Calculations on NaSrNbO4 (space group P4/nmm, no. 129) with a learned potential, harmonic, on a structure that the potential relaxed and DFT didn't yield a lowest zone-center optical phonon frequency (MLIP, imaginary shown as negative) of -70 cm^-1, a highest zone-centre mode wavenumber from an ML force field neglecting LO/TO splitting of 858 cm^-1, a lowest vibrational wavenumber among modes that double the unit cell (machine-learned force field, negative when imaginary) of -87 cm^-1, a largest imaginary phonon frequency from a machine-learning potential (given as negative, 0 if none) of -87 cm^-1 and a maximum phonon frequency (machine-learning potential) of 928 cm^-1.
With DFT (PBEsol), we obtain for B2 MgAg (+0.8% biaxial strain in the (110) plane) a DOS within ~0.2 eV of EF of 0.281 states/eV per atom, a Fermi-surface average of vF of 12.69 10⁵ m/s, a Drude plasma energy ħω_p averaged over directions of 8.484 eV, an orientation-averaged ρλ product of 9.148 10⁻¹⁶ Ω m² and a half-trace of the in-plane stress tensor (compression negative) of 1.124 GPa.
Calculations on Al2O3: the α-Al2O3(0001) surface with 1 F, 1 O and 1 H added, structure 06f787 with PBEsol yield an energy referenced to the starting point of 0.77 eV.
When Na2Te (Fm-3m) is measured, the volume is 32.60 Å³/atom (diffraction). With PET-OMAD-S (machine-learned potential), we obtain for Na2Te (space group Fm-3m) a mean atomic volume of 31.8 Å3/atom.
With DFT (PBEsol), we obtain for Mo2CGe (space group P-6m2, no. 187) a lowest optical-branch frequency at the BZ center (negative for an imaginary mode) of 184.8 cm^-1, a phonon-limited in-plane resistivity ρab at 300 K of 28.22 μΩ-cm, a ρc (phonon-limited, 300 K) of 14.07 μΩ-cm, an electron-phonon coupling constant λ of 0.332 and a 300 K electron mean free path of 7.253 nm.
Calculations on LiAlS2 (space group I41/amd, no. 141) with DFT (r2SCAN) yield a formation enthalpy of -1.33 eV/atom.
Calculations on wurtzite MgSe (space group P63mc) with MS2 yield an average electron effective mass of 0.22 m0.
Calculations on ThZrSb (space group I4/mmm, no. 139) with isotropic Eliashberg theory in PBEsol yield a superconducting critical temperature Tc from the isotropic Eliashberg equations of 0.0 K.
With DFT (r2SCAN), we obtain for Mo4FeNiB4 (space group P4/mnc, no. 128) a magnetization M of 0.00 Bohr magnetons per atom.
Calculations on Sr2Sn (space group Pnma) with hybrid DFT (HSE06) yield a theoretical minimum direct band gap of 0.59 eV.
With DFT (PBE), we obtain for Co2AlSi2 (space group P-3m1) a magnetization M of 0.00 Bohr magnetons per atom.
Calculations on LiClF2 (space group C2) with DFT (r2SCAN) yield a mean atomic volume of 14.9 Å3/atom.
In experiments on Sc3AlN (Pm-3m), the resistivity is 41.2 μΩ cm (single crystal, film, 295 K). With DFT (r2SCAN), we obtain for antiperovskite Sc3AlN an intrinsic resistivity at 300 K of 22.9 μΩ-cm.
With DFT (r2SCAN), we obtain for TiMoAs2 (space group Pmc21, no. 26) a theoretical electronic band gap of 0.00 eV.
With DFT (PBE), we obtain for NbReNi2B2 (space group Pmn21) a magnetization M of 0.00 Bohr magnetons per atom.
With r2SCAN+D4, we obtain for Sb6Te7Se2 (space group P-3m1, no. 164) a density ρ of 6.23 g/cc, a decomposition energy ΔEd (compound minus competing phases) of 23 meV atom⁻¹ and a DOS at EF of 0.01 per eV per atom.
With DFT (r2SCAN), we obtain for Sc2CrO6 (space group C2/c, no. 15) a formation enthalpy of -2.83 eV/atom.
Calculations on YAl2 (space group P63/mmc, no. 194) with DFT (r2SCAN) yield a solar absorptance of a flat surface of 41 %, a LSPR quality factor −ε′/ε″ (λ = 250 nm) of 0.81, a reflectivity R(λ = 250 nm) of 61 % and a difference in reflectivity between polarization directions at a wavelength of 250 nm of 2 points.
Calculations on Ba2ZnO2Cl2 (space group I4/mmm, no. 139) with DFT (r2SCAN) yield a mean atomic volume of 20.4 Å3/atom.
Calculations on Rb5AuSn4 (space group Cm) with DFT (r2SCAN) yield a magnetization M of 0.00 Bohr magnetons per atom.
Calculations on an isolated sheet of NiClBr (two layers, turned 180°, Cl over Br) with PBE+D3(BJ) yield a max. atomic spin moment ms of 1.442 μB and an interlayer binding energy of the bilayer of 0.169 J m-2.
Calculations on CdZn2O3 (space group Imm2, no. 44) (+1.5% biaxial strain in the (100) plane) with DFT (PBE) (remark: doubtful: the gap is so narrow that the bands may be crossed or inverted) yield a theoretical electronic band gap of 0.09 eV.
With r2SCAN+U, we obtain for Cs3NiO2(O2) (space group P-1, no. 2) a density ρ of 4.66 g/cc and a decomposition energy ΔEd (compound minus competing phases) of 44 meV atom⁻¹.
Experimentally, CuO (C2/c) has a formation enthalpy of -38.5 kcal/mol (291 K). Calculations on CuO (space group P42/m, no. 84) with r2SCAN+rVV10 yield a formation enthalpy of -0.75 eV/atom.
With DFT (PBEsol), we obtain for Os2Be (space group I4/mcm, no. 140) a theoretical electronic band gap of 0.00 eV.
Calculations on NaTlO2 (space group R-3m) with DFT (r2SCAN) yield a mean atomic volume of 13.4 Å3/atom.
With r2SCAN, at 300 K with vibrations, we obtain for MoAlSi (space group P3212, no. 153) a r2SCAN volume at 300 K including vibrational effects of 14.28 Å3/atom.
With r2SCAN+rVV10, we obtain for the (0001) surface of Pb2GeSiO6 (space group P-31c) (against: CdTe) a surface semi-local DFT ionization potential (IP) of 4.78 eV and a surface electron affinity at the semilocal level of 1.86 eV.
In the lab, AcOBr (P4/nmm) shows a density of 7.89 g/cm³ (PbFCl type, X-ray density from lattice constants, X-ray diffraction). With DFT (r2SCAN), we obtain for AcOBr (space group P4/nmm) a density ρ of 7.61 g/cc, a decomposition energy ΔEd (compound minus competing phases) of -189 meV atom⁻¹ and a cohesion energy of 5.87 eV/atom.
With r2SCAN0, we obtain for K3AcBr6 (space group P-6m2, no. 187) a theoretical minimum direct band gap of 5.68 eV, a density ρ of 3.62 g/cc and a decomposition energy ΔEd (compound minus competing phases) of 65 meV atom⁻¹.
Calculations on Pt2CuIn (space group P4/mmm) with DFT (PBEsol) yield a bulk modulus K of 198 GPa.
Calculations on Zn5I2O12 (space group R-3, no. 148) with DFT (r2SCAN) yield a magnetization M of 0.00 Bohr magnetons per atom.